According to HSE06, electrons in ErAgS2 (space group I41md) has a maximum PF/τ at 300 K of 8.9 ×10¹⁰ W/(m K² s), a maximum PF/τ at 600 K of 26 ×10¹⁰ W/(m K² s) and a maximum PF/τ at 900 K of 46 ×10¹⁰ W/(m K² s).
At the r²SCAN level, BaMgAu4Sn2 (space group R-3m) shows a volume-normalised absorption cross-section of a small spherical particle in water over 400–700 nm of 16 μm²/μm³ and a volume-normalised absorption cross-section of a small spherical particle in water over 700–1350 nm of 3.2 μm²/μm³.
According to r²SCAN, Sr6CaSn(BO3)6 (space group R-3) (at 300 K) has a lattice contribution to the thermal conductivity along a within one grain of size 100 nm of 1.3 W/(m K), an intragrain lattice thermal conductivity along b for a grain size of 100 nm of 1.3 W/(m K) and a κL along c in a single 100 nm grain of 1.6 W/(m K).
At the r²SCAN+rVV10 level, ScCuSrTe2Se (space group Cmcm) shows a hole eff. mass (a direction) of 0.21 mₑ, a hole effective mass along b of 0.67 mₑ and an effective hole mass along the crystallographic c axis of 1.2 mₑ.
At the HSE06 level, Ac2NpPuN6 (actinium neptunium plutonium nitride) (space group P2_1/c) shows a calculated energy gap of 1.93 eV.
According to OFR2, SnSi4C (space group Imm2) (at 12 GPa) has a volume of 16.7 Å³/atom.
According to r²SCAN, Rh2FeSi (rhodium iron silicide) (space group I4/mmm) has an interband contribution to ε2 at 0.5 eV of 17, an interband contribution to ε2 at 0.75 eV of 17, an interband contribution to ε2 at 1 eV of 13, an interband contribution to ε2 at 1.25 eV of 16, an interband contribution to ε2 at 1.5 eV of 18 and an interband contribution to ε2 at 2 eV of 19.
According to r²SCAN with spin–orbit coupling, holes in KAlSi3O8 (space group P-1) (remark: The holes are so heavy that they may hop rather than move in bands, which the calculation assumes) has a S (600 K, doping 1e+18 cm⁻³) of 767 μV/K, a S (600 K, doping 1e+19 cm⁻³) of 569 μV/K, a S (600 K, doping 1e+20 cm⁻³) of 370 μV/K and a S (600 K, doping 1e+21 cm⁻³) of 168 μV/K.
According to r²SCAN+rVV10, La3MnGaSe7 (space group P63) has a C11 of 93.2 GPa, a C12 of 30.0 GPa, a C13 of 44.9 GPa, a C33 of 61.9 GPa and a C44 of 32.5 GPa.
At the r²SCAN level, CaAu2SnGe (calcium gold tin germanide) (space group P4/nmm) shows a N(EF) with SOC of 0.35 per eV per atom.
When unstrained AgNCO (P21/m) is measured, the volume is 14.89 Å³/atom (diffraction). At the rVV10 level, AgNCO (space group P21/m) (+1% biaxial strain in the (001) plane) shows a volume of 15.2 Å³/atom.
According to HSE12s, NbFe4B2 (space group Cmmm) has an average DOS within approximately ±0.2 eV of the Fermi level of 0.382 states/eV per atom.
At the r²SCAN level, the Sc-Pt-In compound Sc4Pt5In (space group P4/mmm) shows a number of electrons in occupied 5p states per In atom of 2.2 and an occupied In 5p band centre relative to EF of -4.37 eV.
At the r²SCAN level, the (100) surface of SrTeO3 (space group P21/c) shows a surface IP of 5.78 eV.
At the HSE06 level, the boron-lithium pair (B(Si)–Li(i)) in alpha-quartz SiO2 shows a binding energy for p-type limit, EF = Ev (energy cost of separating the pair) of -0.01 eV, a binding energy for EF = Ev + Eg/2 (energy cost of separating the pair) of 1.46 eV and a binding energy for neutral pair from neutral constituents (energy cost of separating the pair) of 7.00 eV.
At the r²SCAN+rVV10 level, Tl2CuAuSe4 (thallium copper gold selenide) (space group I-4) shows a Fermi-level DOS projected onto Tl 6s orbitals (per eV per Tl atom) of 0.010, a Fermi-level DOS projected onto Tl 6p orbitals (per eV per Tl atom) of 0.004, a Fermi-level DOS projected onto Cu 3d orbitals (per eV per Cu atom) of 0.055, a Fermi-level DOS projected onto Au 5d orbitals (per eV per Au atom) of 0.040 and a Fermi-level DOS projected onto Se 4p orbitals (per eV per Se atom) of 0.051.
According to HSE06, Sr2Pd4Sb3As (space group P-4m2) has a calculated SOC-corrected band gap of 0.00 eV.
At the r²SCAN+rVV10 level, La2PS (space group Pmmn) shows a shortest La–P distance of 2.93 Å and a shortest La–S distance of 2.98 Å.
At the a learned potential, on slabs that it relaxed and DFT didn't level, NiMgGe2O6 (space group C2/c) shows an average surface energy of the equilibrium crystal shape from slabs relaxed with a machine-learned potential rather than DFT of 1.25 J/m2, a surface area share of the dominant form in the equilibrium morphology (slabs relaxed by ML potential, not DFT) of 46 %, an equilibrium crystal shape (ECS) flatness (slabs relaxed by ML potential, not DFT) of 1.2, an elongation of the Wulff construction from slabs optimized with a machine learning interatomic potential but not with DFT of 1.249 and an equilibrium morphology sphericity (slabs optimised by ML potential, not by DFT) of 0.90.
At the TASK level, AgCuF6 (silver copper fluoride) (space group R-3) (+2.4% biaxial strain in the (11-20) plane, other dimensions held) shows a magnetic moment of 0.00 μB per atom.
According to r²SCAN+U, Ba2MnP2O8 (space group P2_1/c) has a hull distance of 0.0 meV per atom and a calculated density of 4.42 g/cm³.
At the HSE06 with spin–orbit coupling level, the Mg-Hf-Pd-Bi compound MgHfPd2Bi2 (space group I-42d) shows an intrinsic electrical conductivity in the a direction divided by the relaxation time at 300 K of 2.3 ×10¹⁸ per Ω m s, an intrinsic electrical conductivity in the a direction divided by the relaxation time at 600 K of 4.4 ×10¹⁸ per Ω m s, an intrinsic electrical conductivity in the a direction divided by the relaxation time at 900 K of 7.4 ×10¹⁸ per Ω m s, an intrinsic σ/τ along c at 300 K of 0.93 ×10¹⁸ per Ω m s, an intrinsic σ/τ along c at 600 K of 3.0 ×10¹⁸ per Ω m s and an intrinsic σ/τ along c at 900 K of 5.9 ×10¹⁸ per Ω m s.
At the r²SCAN+rVV10 level, TlMo3Te3 (space group P63/m) shows a calculated density of 8.04 g/cm³, an energy above the convex hull of competing phases of -84 meV per atom and a cohesive energy of 4.32 eV atom⁻¹.
At the r²SCAN level, Mg2Rh2B (space group Cmmm) shows a density of states at the Fermi level of 0.19 per eV per atom.
According to r²SCAN, the Pd-Pt-Ag compound Pd7Pt4Ag (space group P-3m1) has a calculated energy gap of 0.00 eV.
According to r²SCAN, pyrochlore Sc2Si2O7 (space group Fd-3m) has a number of electrons in occupied 3d states per Sc atom of 1.2, a centroid of the occupied Sc 3d PDOS (E_VBM = 0) of -3.19 eV, a number of electrons in occupied 3p states per Si atom of 0.9, a centroid of the occupied Si 3p PDOS (E_VBM = 0) of -5.28 eV, a number of electrons in occupied 2p states per O atom of 5.1 and a centroid of the occupied O 2p PDOS (E_VBM = 0) of -3.04 eV.
At the r²SCAN level, Rh2Y3B2N3 (space group I4/mmm) shows a Bader partial charge averaged over Y sites of 1.96 e, a Bader partial charge averaged over Rh sites of -0.54 e, a Bader partial charge averaged over B sites of 0.72 e and a Bader partial charge averaged over N sites of -2.08 e.
At the r²SCAN+rVV10 level, La2Si2O7 (001) covered by GeSe (100) shows an interfacial work of separation of 0.63 J/m2, a closest atomic contact across the interface of 1.94 Å and an interfacial dipole of 1.38 eV.
According to HSE06 with spin–orbit coupling, CB electrons in BaAl2P4O14 (space group P-1) has a maximum PF/τ at 300 K of 3.2 ×10¹⁰ W/(m K² s), a maximum PF/τ at 600 K of 8.0 ×10¹⁰ W/(m K² s) and a maximum PF/τ at 900 K of 12 ×10¹⁰ W/(m K² s).
According to r²SCAN, EuCu4Ga (space group Cmmm) has a resistivity × MFP, worst axis of 16.2 ×10⁻¹⁶ Ω m².
According to r²SCAN, MoNaKO2F4(001) (space group P4/nmm) (O-terminated, with Na beneath, from the bulk band edges) has a surface IP of 8.03 eV.
According to r²SCAN, the Pd-Pt-Bi compound Pd2Pt5Bi (space group Pbam) has a density of states at the Fermi level of 0.88 per eV per atom.